r2SCAN-L run on AlB2-type magnesium diboride finished: volume = 9.4 Å³/atom [lab value: volume = 9.68 Å³/atom (diffraction)]
r²SCAN run on ZrB8 (Cm) finished: volume = 8.2 Å³/atom